HSE predicts that CsPSO6 (P1) has a computed bandgap of 7.12 eV.
GGA-PBE gives CaMnP2 (I-42d) a largest atom-resolved magnetic moment of 2.72 μ_B, a μ0M of 0.42 T, an unsigned degree of spin polarisation at EF of 84 % and a FM stabilisation energy against the most favourable competing order of 54 meV per magnetic atom.
r2SCAN+rVV10 gives CuPd₂Cl₆ (P2₁/c) a D_calc of 4.15 g cm⁻³ and a cohesive energy per atom of 3.04 eV per atom.
r2SCAN+D4 predicts that zirconium(IV) chloride (ZrCl₄) (Fdd2) has a D_calc of 2.96 g cm⁻³. Experimentally, ZrCl4 (P2/c) has a density of 2.8 g/cm³ (specific gravity).
isotropic Eliashberg theory in r2SCAN gives LaSiH (Cmcm) a Tc obtained from the isotropic Eliashberg equations with the r²SCAN functional of 0.0 K.
PET-OMAD-S (machine-learned potential) predicts that ScAlN2 (P3m1) has an isotropic average of the lattice thermal conductivity tensor at 300 K of 72.73 W/m·K, a lattice thermal conductivity perpendicular to the c axis at 300 K of 76.98 W/m·K, a lattice thermal conductivity in the c direction at 300 K of 64.23 W/m·K and an orientation-averaged phonon thermal conductivity at 300 K for isotopically pure material of 72.77 W/m·K.
r²SCAN predicts that silver tantalate (AgTaO₃) (P1̄) has a D_calc of 7.82 g cm⁻³ and a cohesive energy per atom of 6.05 eV per atom. When AgTaO3 (perovskite type) is measured, the density is 9.244 g/cm³ (X-ray cell volume).
GGA-PBEsol gives halite (table salt) an average volume per atom of 21.9 A^3/atom. In experiments on NaCl (Fm-3m), the volume is 22.42 Å³/atom (295 K, diffraction).
r²SCAN predicts that Sc₄Ni₃ (I4/mmm) has a net magnetization of 0.00 μB per atom.
r2SCAN+D4 gives PSOF₇ (P1̄) (no spin) a D_calc of 2.40 g cm⁻³.
r2SCAN+rVV10 predicts that TiNbS4 (C2/m) has a sliding energy barrier of 3.01 meV/Å² and a sliding energy barrier (higher value if there are two interlayer gaps) of 3.01 meV/Å².
LDA gives NaCl-type scandium arsenide a N(E) within ~0.2 eV of EF of 0.138 states/eV per atom.